NbMoN<sub>2</sub> in Pmm2, no. 25 by r²SCAN → electron-phonon resistivity at 300 K 21 uOhm cm
ε-hafnium dihydride in I4/mmm, no. 139, +1.6% biaxial strain in the (001) plane, other dimensions held by r²SCAN → electron-phonon resistivity at 300 K 13 uOhm cm
ditantalum silicide in I4/mcm, no. 140 by PBEsol → electron-phonon resistivity at 300 K 37 uOhm cm [lab value: resistivity = 124 μΩ cm (C16)]
InSn in Pmmm, no. 47 by r²SCAN → electron-phonon resistivity at 300 K 16 uOhm cm
β1-trinickel silicide by r²SCAN (remark: doubtful) → electron-phonon resistivity at 300 K 37 uOhm cm [lab value: resistivity = 90 μΩ cm (295 K, upper end of the range 80–90 quoted in a review's table)]
TaNbSi in P3m1, no. 156 by r²SCAN → electron-phonon resistivity at 300 K 21 uOhm cm
yttrium monosulfide in Fm-3m, no. 225, on the lattice of YSe by PBEsol (remark: doubtful) → electron-phonon resistivity at 300 K 78 uOhm cm
ThNi<sub>2</sub>Si<sub>2</sub> in I4/mmm, no. 139 by PBEsol → electron-phonon resistivity at 300 K 17 uOhm cm
IrTe2 in P-3m1 by r²SCAN → electron-phonon resistivity at 300 K 46 uOhm cm [lab value: IrTe2 (C2/m): resistivity = 120 μΩ cm (polycrystal, 300 K, PPMS resistivity)]
molybdenum, at 15 GPa by r²SCAN → electron-phonon resistivity at 300 K 4 uOhm cm [lab value: Mo (Im-3m) at ambient pressure: resistivity = 5.17 μΩ cm (273 K)]
silver, at 20 GPa by r²SCAN → electron-phonon resistivity at 300 K 1 uOhm cm [lab value: Ag (Fm-3m) at ambient pressure: resistivity = 1.59 μΩ cm (bulk)]
YAl2Si2 in P-3m1 by r²SCAN → electron-phonon resistivity at 300 K 15 uOhm cm